DFT results

Calculations on ordered KNa0.5Rb0.5AgBi in Pm, no. 6 with GGA-PBEsol (remark: doubtful) yield an average high-frequency dielectric constant of 9.883 and an orientationally averaged refractive index in the long-wavelength limit of 3.144.

With r2SCAN+D3(BJ), we obtain for α-ZnP2 in P43212, no. 96 (-0.75% axial strain in the [001] direction) an average high-frequency dielectric constant of 9.021 and an orientationally averaged refractive index in the long-wavelength limit of 3.003. Measurements on unstrained ZnP2 (P41212) find a refractive index of 3.115 (single crystal, at 632.8 nm, along c, 293 K).

Calculations on ordered PbS0.25Te0.75 in C2/m, no. 12 (-0.75% axial strain in the [010] direction) with r²SCAN (remark: doubtful) yield an average high-frequency dielectric constant of 20.37 and an orientationally averaged refractive index in the long-wavelength limit of 4.513.

With GGA-PBEsol, we obtain for BaTiP2S8 in P-3, no. 147 (ε_biax = +1.5% in the (0001) plane) (remark: doubtful) an average high-frequency dielectric constant of 11.24 and an orientationally averaged refractive index in the long-wavelength limit of 3.352.

Calculations on beta-TaNO with r²SCAN yield an average high-frequency dielectric constant of 7.896 and an orientationally averaged refractive index in the long-wavelength limit of 2.810.

Calculations on anatase (TiO2) with DFT-LDA yield an average high-frequency dielectric constant of 6.735, an orientationally averaged refractive index in the long-wavelength limit of 2.595 and an optical birefringence (extraordinary minus ordinary) of -0.109. In experiments on it, the electronic permittivity is 6.25 (anatase, single crystal, from square of refractive index), the refractive index is 2.6 (anatase, at 589 nm, natural mineral) and the size of the birefringence is 0.073 (anatase, at 589 nm).

With HLE16, we obtain for YGaSe3 in R3m (remark: doubtful) an average high-frequency dielectric constant of 6.777 and an orientationally averaged refractive index in the long-wavelength limit of 2.603.

With r²SCAN, we obtain for Sr4Li3AgAs4 in Imm2 an average high-frequency dielectric constant of 8.335 and an orientationally averaged refractive index in the long-wavelength limit of 2.887.

With r2SCAN+D4, we obtain for ordered Mg0.4Zn0.6Se0.8Te0.2 in Imm2, no. 44 an average high-frequency dielectric constant of 5.683 and an orientationally averaged refractive index in the long-wavelength limit of 2.384.

With r²SCAN, we obtain for ordered Zn0.2Cd0.8S0.4Se0.6 in Imm2, no. 44 (remark: doubtful) an average high-frequency dielectric constant of 6.135 and an orientationally averaged refractive index in the long-wavelength limit of 2.477.